DFT results

With r2SCAN+U, we obtain for Na3Ca2WO6 in C2/m a vibrational entropy (50 K) of 12 J/(mol K), a vibrational entropy (100 K) of 54 J/(mol K), a vibrational entropy (200 K) of 158 J/(mol K), a vibrational entropy (298 K) of 247 J/(mol K), a vibrational entropy (600 K) of 433 J/(mol K) and a vibrational entropy (1000 K) of 581 J/(mol K). Calculations on orthorhombic La<sub>3</sub>Pd<sub>4</sub>Ge<sub>4</sub> in Immm with DFT (r2SCAN) yield a superconducting gap of 0.69 meV, a gap spread of 54 %, a London penetration depth of 78 nm, a coherence length of 62 nm, a Sommerfeld coefficient with phonon enhancement of 33 mJ/(K² mol of formula units) and a states of both spins at Fermi level of 0.70 per eV per atom. Experimentally, it has a Sommerfeld coefficient of 27 mJ/(mol K²) (below 5 K, by relaxation calorimetry, on a polycrystal).